First-principles data

Tl2LiNaCl8 in I-4; r²SCAN + spin-orbit coupling; r2SCAN band gap with spin-orbit coupling: 2.41 eV
C19H14O4 in P-1; r²SCAN + spin-orbit coupling; r2SCAN band gap with spin-orbit coupling: 2.88 eV
BiNaTe2 in R-3m; r²SCAN + spin-orbit coupling; r2SCAN band gap with spin-orbit coupling: 0.65 eV
MoAlInO6 in P42nm; r²SCAN + spin-orbit coupling; r2SCAN band gap with spin-orbit coupling: 1.53 eV
NbScLaNaO6 in C2/m; r²SCAN + spin-orbit coupling; r2SCAN band gap with spin-orbit coupling: 3.57 eV
RuBa2O5 in I4mm; r²SCAN + spin-orbit coupling; r2SCAN band gap with spin-orbit coupling: 0.58 eV
SnHgNa2Se4 in I-4; r²SCAN + spin-orbit coupling; r2SCAN band gap with spin-orbit coupling: 1.44 eV
NbGaSr2O6 in Fm-3m; r²SCAN + spin-orbit coupling; r2SCAN band gap with spin-orbit coupling: 3.77 eV [experiment: NbGaSr2O6 (I4/m): band gap = 3.8 eV (powder, diffuse reflectance)]
NaMgAs in P4/nmm; r²SCAN + spin-orbit coupling; r2SCAN band gap with spin-orbit coupling: 1.61 eV
CaThB2O6 in R-3; r²SCAN + spin-orbit coupling; r2SCAN band gap with spin-orbit coupling: 5.43 eV
C17H13AgClN3O4S in P-1; r²SCAN + spin-orbit coupling; r2SCAN band gap with spin-orbit coupling: 1.67 eV
Ca3La3B5O15 in P63mc; r²SCAN + spin-orbit coupling; r2SCAN band gap with spin-orbit coupling: 4.92 eV
PtLa2BaTe5 in P4/mbm; r²SCAN + spin-orbit coupling; r2SCAN band gap with spin-orbit coupling: 0.45 eV
CaSn(OH)2Br2 in P3m1; r²SCAN + spin-orbit coupling; r2SCAN band gap with spin-orbit coupling: 2.61 eV
C16H22N2O5 in P1; r²SCAN + spin-orbit coupling; r2SCAN band gap with spin-orbit coupling: 3.35 eV
ordered Mg0.5Zn0.5Se in Pmc21; r²SCAN + spin-orbit coupling; r2SCAN band gap with spin-orbit coupling: 2.43 eV
Cs3H2I in P-3m1; r²SCAN + spin-orbit coupling; r2SCAN band gap with spin-orbit coupling: 3.02 eV
AlCsP2S7 in C2; r²SCAN + spin-orbit coupling; r2SCAN band gap with spin-orbit coupling: 2.96 eV
CdK2RbH5 in I4/mcm; r²SCAN + spin-orbit coupling; r2SCAN band gap with spin-orbit coupling: 3.72 eV
InSBr in P3m1; r²SCAN + spin-orbit coupling; r2SCAN band gap with spin-orbit coupling: 2.70 eV
Mg2VO7P in Cm; r²SCAN + spin-orbit coupling; r2SCAN band gap with spin-orbit coupling: 3.39 eV
MgLi4PoO6 in C2; r²SCAN + spin-orbit coupling; r2SCAN band gap with spin-orbit coupling: 2.44 eV
SnBaGe3O9 in P-6c2; r²SCAN + spin-orbit coupling; r2SCAN band gap with spin-orbit coupling: 3.71 eV
C5H5NO5S in P212121; r²SCAN + spin-orbit coupling; r2SCAN band gap with spin-orbit coupling: 4.96 eV
InAgGeSe4 in I-4; r²SCAN + spin-orbit coupling; r2SCAN band gap with spin-orbit coupling: 1.39 eV [experiment: InAgGeSe4 (tetragonal): band gap = 1.58 eV]
CdMgSrCl6 in P-31c; r²SCAN + spin-orbit coupling; r2SCAN band gap with spin-orbit coupling: 5.10 eV
ordered Rb0.8K0.2Br in Immm; r²SCAN + spin-orbit coupling; r2SCAN band gap with spin-orbit coupling: 4.84 eV
TlPtF6 in R-3; r²SCAN + spin-orbit coupling; r2SCAN band gap with spin-orbit coupling: 1.27 eV
CaCs2At2Cl2 in I4/mmm; r²SCAN + spin-orbit coupling; r2SCAN band gap with spin-orbit coupling: 3.50 eV
K3Mg2Cl6F in I4/mmm; r²SCAN + spin-orbit coupling; r2SCAN band gap with spin-orbit coupling: 5.92 eV
Ce2Ac2O7 in Fd-3m; r²SCAN + spin-orbit coupling; r2SCAN band gap with spin-orbit coupling: 2.40 eV
Hg2YRbF8 in C2/m; r²SCAN + spin-orbit coupling; r2SCAN band gap with spin-orbit coupling: 2.94 eV